Calculations on the rubidium lithium indium iodide Rb2LiInI6 (R-3) with r²SCAN+rVV10 yield a mass density of 4.47 g/cc, a decomposition energy (negative if stable) of 37 meV/atom and a cohesive energy (E_coh) of 2.64 eV per atom.
Calculations on Na3Li5Si2O8 (C2/c) with r2SCAN yield a cell volume per atom of 10.6 Å^3/atom.
With PBEsol, we obtain for the yttrium aluminum nitride YAlN2 (R-3m) a static dielectric constant ε0 of 34.2.
With r2SCAN, we obtain for the potassium gold carbide KAuC2 (P4/mmm) a mass density of 4.60 g/cc and a cohesive energy (E_coh) of 4.75 eV per atom.
Calculations on Sn3Te2I2 (R-3m) with r²SCAN+rVV10 yield an E_f of -0.38 eV per atom.
Calculations on TaV2B6 (R-3m) with PET-OMAD-S (machine-learned potential) yield an E_f of -0.75 eV per atom.
With PET-MAD-S 1.6 (machine-learned potential), we obtain for NaSrP (P-62m) a cell volume per atom of 25.3 Å^3/atom.
Calculations on tetragonal PtS (+1.8% shear, axes [110] and [001]) with PBEsol yield a minimum optical phonon frequency ω_min at the Γ point (imaginary modes negative) of 107.2 cm^-1.
Calculations on rock-salt CdTe with rev-vdW-DF2 yield a mass density of 7.12 g/cc and an electronic DOS g(EF) of 0.525 per eV per atom. In experiments on CdTe (zincblende, F-43m), the density is 5.854 g/cm³.
Calculations on Si2P4O3F2 (P2_1) with HSE06 yield a calculated Eg of 1.19 eV.
Calculations on the potassium actinium sulfide KAcS2 (P6_3/mmc) with r²SCAN+rVV10 yield a net magnetic moment μ of 0.00 μB/atom.
With r2SCAN, we obtain for the Li-Sr compound Li17Sr2 (C2/m) a net magnetic moment μ of 0.00 μB/atom.
Calculations on Hf2(CN2)N2 (P-3m1) with PBE yield a calculated Eg of 2.46 eV.
Calculations on WSSe (P-6m2) with r2SCAN yield a calculated min. direct gap of 1.086 eV. Experimentally, WSSe (alloy, P63/mmc) has an optical gap of 1.77 eV (1 layer, micro-photoluminescence peak).
Calculations on the Ti-Mo compound TiMo (Cmme) with r²SCAN+rVV10 yield a net magnetic moment μ of 0.00 μB/atom.
Calculations on VNbCB (P3m1) with PBEsol yield a minimum optical phonon frequency ω_min at the Γ point (imaginary modes negative) of 253.5 cm^-1, a phonon contribution to the basal-plane electrical resistivity at 300 K of 13.83 μΩ·cm, a 300 K lattice-scattering resistivity along c of 11.31 μΩ·cm, an electron-phonon coupling constant λ of 0.496 and an electron MFP at 300 K of 6.660 nm.
With r2SCAN, we obtain for the cesium silver antimonide Cs3Ag3Sb2 (R-3m) (temperature: 600, carriers: holes, doping: 19) a calculated electronic band gap Eg with SOC included of 1.49 eV.
Calculations on Hg3Sb2OF6 (C2) with HISS yield a calculated HISS band gap of 3.39 eV and a calculated excess of the smallest direct bandgap over the fundamental bandgap at the HISS level of 0.05 eV.
Calculations on the Hf-Cd compound HfCd3 (I4/mmm) with PBEsol yield a basal-plane ρλ of 12.99 10⁻¹⁶ Ω m² and a ρλ product along [001] of 10.20 10⁻¹⁶ Ω m².
With r2SCAN, we obtain for the calcium manganese technetium oxide Ca5Mn3Tc8O24 (R3) a maximum magnetic moment on an individual atom of 4.12 μ_B, a magnetic polarization J of 0.38 T and an energy advantage of parallel spin alignment over the best alternative arrangement of -206.5 meV per magnetic atom.
Calculations on MnTi6TeO16 (Cmm2) with r²SCAN+U yield a maximum magnetic moment on an individual atom of 4.11 μ_B, a magnetic polarization J of 0.00 T and an energy advantage of parallel spin alignment over the best alternative arrangement of -4 meV per magnetic atom.
Calculations on an isolated sheet of GeSSe (P3m1) (2 layers thick) with PET-OMat-S+D3(BJ) (machine-learned potential) yield a cleavage energy of 0.34 J/m².
Calculations on KF·2H2O (Pmc2_1) with r²SCAN+rVV10 yield a mass density of 1.75 g/cc, a decomposition energy (negative if stable) of -5 meV/atom and a cohesive energy (E_coh) of 3.66 eV per atom. Experimentally, it has a density of 1.671 g/cm³ (orthorhombic).
Calculations on the yttrium platinum silicide YPtSi (Pnma) with r²SCAN+rVV10 yield an E_f of -1.28 eV per atom.